DFT results

HSE06 gives Rb2Lu2HfO6 (Cm) a calculated Eg of 5.54 eV.

r2SCAN+rVV10 predicts that tetragonal Co₂ScSi₂ (I4/mmm) has a calculated Eg of 0.00 eV.

HSE06 predicts that orthorhombic CdCl₄Na₂ (Pbam) has a calculated Eg of 5.12 eV.

r2SCAN predicts that tetragonal Al₃Cs₂F₁₃Tl₂ (P4/mmm) has a calculated Eg of 3.62 eV.

GW (G₀W₀@PBE) gives B3 aluminum antimonide a calculated Eg of 1.70 eV. Measurements on AlSb (F-43m) find a band gap of 1.58 eV (sphalerite, 300 K, indirect).

G0W0 with spin-orbit coupling predicts that LuZn2SbO6 (R3) has a calculated Eg of 4.59 eV.

rev-vdW-DF2 predicts that BaNiO3-type barium zirconium selenide has a calculated Eg of 0.00 eV.

r2SCAN+U gives tetragonal AuF₆NiRb (I4̄) a calculated Eg of 1.28 eV.

r2SCAN gives cubic Ba₂BiCd (Fm3̄m) a calculated Eg of 0.00 eV.

HSE06 gives rhombohedral K₄O₁₂Te₃Zn (R3̄m) a calculated Eg of 2.85 eV.

rSCAN gives trigonal Al₂LaSb₂ (P3̄m1) (on the lattice of LaAl2Ge2) a calculated Eg of 0.00 eV.

LDA predicts that wurtzite ZnS (P63mc) (+2.25% biaxial strain in the (0001) plane, other dimensions held) has a calculated Eg of 2.04 eV. When unstrained ZnS (2H, P63mc) is measured, the band gap is 3.91 eV (2 K, gap at Gamma).

HSE06 predicts that WSeBr4 (P-1) has a calculated Eg of 1.95 eV.

r2SCAN gives rhombohedral Ge₄SiSn₃ (R3) (-1% biaxial strain in the (0001) plane) a calculated Eg of 0.00 eV.

PBEsol gives hexagonal AgLaPb (P6₃mc) a calculated Eg of 0.00 eV.

HSE06 gives fluorite-type barium chloride a calculated Eg of 6.90 eV.

HSE06 predicts that cubic Cl₂CsNa (Fm3̄m) has a calculated Eg of 5.54 eV.

PBE predicts that monoclinic O₄VW (Pc) has a calculated Eg of 0.00 eV.

HSE06 gives elpasolite F₆K₂NaSc a calculated Eg of 9.13 eV.

LDA predicts that rhombohedral InOF (indium oxyfluoride) (R3̄m) has a calculated Eg of 1.30 eV.

GW (G₀W₀@PBE) predicts that zinc-blende GaP (F-43m) has a calculated Eg of 2.28 eV. As measured, GaP (F-43m) has a band gap of 2.26 eV (approximate).

GW (G₀W₀@PBE) gives beta-gallium(II) selenide a calculated Eg of 1.79 eV. In the lab, it shows a band gap of 2.01 eV (295 K, photoluminescence peak).

r2SCAN+rVV10 predicts that RbCuSb2Se3S (Cmcm) has a calculated Eg of 0.29 eV.

PBE gives cubic Hg₂LuY (Fm3̄m) a calculated Eg of 0.00 eV.